Computed values

ZrHgCu2S2Te2 (C2), [001] axis strained uniaxially by -1.5% | DFT-r2SCAN | volume: 25.4 Å³/atom
GaRh3Sr2 (R-3m) | DFT-r2SCAN | volume: 19.1 Å³/atom
Co3Ti5 (P4/mmm), under an applied pressure of 12 GPa | DFT-r2SCAN | volume: 13.2 Å³/atom
Y2Ca3Te3Se2 (R3m) | DFT-r2SCAN | volume: 28.6 Å³/atom
CrInO2 (C2/m), (010) biaxial strain, ε = +1.5% | DFT-r2SCAN | volume: 12.9 Å³/atom
LaZnGa (P63/mmc) | DFT-r2SCAN | volume: 23.4 Å³/atom
Zn4Mg2Ba3 (C2/m) | DFT-r2SCAN | volume: 30.5 Å³/atom
LaPdO3 (Pnma) | r²SCAN+rVV10 | volume: 12.9 Å³/atom; vs experiment: volume 12.86 Å³/atom (diffraction)
Bi6Ga5In (P3m1) | DFT-r2SCAN | volume: 33.1 Å³/atom
GaLi2F5 (P4/mmm) | DFT-PBEsol | volume: 13.6 Å³/atom
PtCuCaSi2 (I-4m2) | DFT-r2SCAN | volume: 16.7 Å³/atom
NbCu3O4 (I-42m) | DFT-r2SCAN | volume: 12.3 Å³/atom
AlIn3As2Sb2 (P-4m2) | BEEF-vdW | volume: 31.7 Å³/atom
TiCu3CsSe4 (P2_1/m) | r²SCAN+rVV10 | volume: 24.0 Å³/atom
Bi4Rh2Ba3 (C2/m) | r²SCAN+rVV10 | volume: 31.3 Å³/atom
Hf4N3O (Cmmm) | MACE-MPA-0 (machine-learned potential) | volume: 11.8 Å³/atom
Cu2InGeTe4 (I-42m) | r²SCAN+rVV10 | volume: 29.3 Å³/atom
ullmannite-type BiIrSe | vdW-DF3-opt1 | volume: 21.1 Å³/atom
MoCuZn2 (P4/mmm) | DFT-PBEsol | volume: 13.3 Å³/atom
In9Ir4Tm11 (Cmmm) | DFT-r2SCAN | volume: 23.2 Å³/atom
Al3Ni2V (P4/mmm) | OFR2 | volume: 12.4 Å³/atom
InZn3LaBa (P3m1) | r²SCAN+SOC | volume: 27.2 Å³/atom
K2NaAg3(CN)6 (P-31m) | DFT-r2SCAN | volume: 19.8 Å³/atom; vs experiment: volume 20.51 Å³/atom (diffraction)
Ba3S4I2 (C2/m) | r²SCAN+rVV10 | volume: 35.7 Å³/atom